Simulation summary

a hybrid's calculation of manganese's light (HSE06 ΔSCF on r2SCAN+U's structure, scaled to measurement) predicts that Mg$_{27}$Te$_{17}$Se$_{6}$S$_{4}$ (F$\bar{4}$3m) has a photon energy of Mn(II) emission of 2.47 eV.
a hybrid's calculation of manganese's light (HSE06 ΔSCF on r2SCAN+U's structure, scaled to measurement) gives scheelite-type SrMoO4 (I41/a) a photon energy of Mn(II) emission of 2.23 eV.
a hybrid's calculation of manganese's light (HSE06 ΔSCF on r2SCAN+U's structure, scaled to measurement) predicts that Ca$_{3}$Ga$_{2}$Si$_{3}$O$_{12}$ (Ia$\bar{3}$d) has a photon energy of Mn(II) emission of 2.175 eV.
a hybrid's calculation of manganese's light (HSE06 ΔSCF on r2SCAN+U's structure, scaled to measurement) gives Zn3WN4 (Pmn21) a photon energy of Mn(II) emission of 2.07 eV.
a hybrid's calculation of manganese's light (HSE06 ΔSCF on r2SCAN+U's structure, scaled to measurement) gives CaCd(SO$_{4}$)$_{2}$ (I$\bar{4}$m2) a photon energy of Mn(II) emission of 2.59 eV.
a hybrid's calculation of manganese's light (HSE06 ΔSCF on r2SCAN+U's structure, scaled to measurement) gives Ag$_{2}$ZnCl$_{4}$ (Fd$\bar{3}$m) a photon energy of Mn(II) emission of 2.36 eV.
a hybrid's calculation of manganese's light (HSE06 ΔSCF on r2SCAN+U's structure, scaled to measurement) predicts that CaYBiSe$_{4}$ (Pnma) (ion: Mn2+) has a photon energy of Mn(II) emission of 2.072 eV.
a hybrid's calculation of manganese's light (HSE06 ΔSCF on r2SCAN+U's structure, scaled to measurement) gives monoclinic Sr$_{2}$CaWO$_{6}$ a photon energy of Mn(II) emission of 1.886 eV.
a hybrid's calculation of manganese's light (HSE06 ΔSCF on r2SCAN+U's structure, scaled to measurement) predicts that Ba3SrTa2O9 (P63/mmc) has a photon energy of Mn(II) emission of 2.141 eV.
a hybrid's calculation of manganese's light (HSE06 ΔSCF on r2SCAN+U's structure, scaled to measurement) gives Li$_{7}$Mg$_{8}$Zn$_{18}$Ga$_{7}$O$_{40}$ (P1) (ion: Mn2+, site: Mg) a photon energy of Mn(II) emission of 2.28 eV.
a hybrid's calculation of manganese's light (HSE06 ΔSCF on r2SCAN+U's structure, scaled to measurement) predicts that CaPb2O2Br2 (Pnma) has a photon energy of Mn(II) emission of 2.03 eV.